| Formula | Space group | Case | Theory | Calculated smallest direct gap [eV] | observed |
|---|---|---|---|---|---|
| beta-MoZnO4 | - | (100)-plane biaxial strain: -4.5%, cell clamped out of plane | DD-RSH-CAM | 4.746 | unstrained MoZnO4 (P2/c): band gap 3.17 eV (powder, diffuse reflectance) |
| monoclinic AlGa4In3P8 | Pm | [100]–[010] shear strain: +4.5% | HSE06@PBE | 1.707 | - |
| trigonal Al2LuYO6 | P-3m1 | uniaxial ε_[1-100] = +2%, ε⊥ = 0 | DD-r2SCANH | 6.766 | - |
| InGeTe3 | P-31m | - | HSE06 hybrid DFT | 1.189 | - |
| orthorhombic CClN | Pmmn | pressurized to 1.5 GPa | HISS | 8.136 | - |
| triclinic C10H5Cl2NO2 | P-1 | pressurized to 3 GPa | evGW0@r2SCAN | 4.933 | - |
| tetragonal Zn2La2AsSbO2 | P4mm | ε_biax = +1.6% in the (001) plane | GAM | 0.259 | - |
| orthorhombic Pb2CaTe3 | Immm | ε_[010] = -1%, uniaxial | PBE0 | 2.445 | - |